DFT results

β-Al0.25In0.25Ga1.5O3/β-Al0.25Ga1.75O3 on β-Al0.5Ga1.5O3(010) / a dielectric-dependent hybrid+SOC (remark: this method failed a lab check: barrier for holes) / VBO (β-Al0.25In0.25Ga1.5O3 − β-Al0.25Ga1.75O3): 0.0453 eV
amorphous Ge0.2Te0.32Se0.48 / r²SCAN+rVV10 (remark: a learned potential made the glass) / average Ge Born effective charge Z*: 2.51 e / average Se Born effective charge Z*: -1.25 e / average Te Born effective charge Z*: 0.31 e
TaTe3 (Cmcm) / PBEsol+SOC / Eliashberg coupling constant λ: 0.39 / partial λ of the lowest three phonon branches relative to λ_tot: 20 % / superconducting critical temperature Tc: 0.17 K / superconducting critical temperature Tc (anisotropic calculation): 0.18 K / McMillan Tc: 0.21 K / Tc^AD: 0.21 K
Ag2AuGe2Si3P6 (Cm), (13-1) surface / r2SCAN meta-GGA (remark: may be polar) / surface energy γ: 1.00 J/m²
Te4AsP3Se2 (Cm) / PET-OMat-S+D3(BJ) (machine-learned potential) / softest optical mode frequency at q = 0 (negative if unstable): 51.59 cm^-1
CeYCl5 (P21/m) / r²SCAN+U shifted to the HSE06 gap / nb(589 nm): 1.62 / index of refraction at 589 nm for light polarized 37° from the c-axis: 1.90 / refractive index at 589 nm in a direction 36° from the a axis: 2.18
Bi3(TeO6)(BO3) (P63) / r2SCAN meta-GGA / volume: 14.1 A^3/atom; vs experiment: volume = 13.97 Å³/atom (293 K, diffraction)
SrCeCuTe3 (Cmcm) / r²SCAN+rVV10 / energy above the convex hull: 22 meV/atom / energy of cohesion: 4.41 eV/atom / mass density: 6.00 g cm⁻³ / ΔEf with SOC: -1.407 eV/atom
wurtzite GaAs / r2SCAN meta-GGA / wavenumber of the most intense infrared band: 266 cm^-1 / IIR of the strongest band: 221 km/mol / sum of infrared (IR) band intensities: 353 km/mol / highest infrared-active longitudinal optical mode frequency: 287 cm^-1; vs experiment: GaAs (zincblende, F-43m): zone-centre LO phonon = 291 cm⁻¹ (298 K, infrared reflectivity)
CrNi12Ga3 (P4/mmm) / r2SCAN meta-GGA / magnetic moment: 0.05 μ_B/atom
Cs2Sb4O7 (P-1) / r2SCAN meta-GGA / energy above the convex hull: 0.0 meV/atom / energy of cohesion: 3.97 eV/atom / mass density: 4.89 g cm⁻³ / ΔEf with SOC: -1.541 eV/atom
zinc-blende BeS / r²SCAN with HSE06 band edges / n-type doping limit (E_CBM − EF): 0.06 eV
Zn2InGa2 (I4/mmm) / r2SCAN meta-GGA / ρλ along the worst axis: 17.5 ×10⁻¹⁶ Ω m²
Ca3Mg2In (P4/mmm) / r2SCAN meta-GGA / average Bader volume of Ca: 17.3 Å^3 / average Bader volume of Mg: 41.5 Å^3 / average Bader volume of In: 46.0 Å^3
Y2AlCrO6 (P21/c), (10-1) surface, ending in 2 O over O / r²SCAN+U / energy separation of unfilled surface states below the conduction-band bottom: 1.24 eV / half the trace of the surface stress tensor (tensile positive): 2.0 N/m
InAl2P3 (Cc) / r²SCANh, of the electrons alone, at long wavelengths / Δn: 0.020 / refractive index (RI): 2.774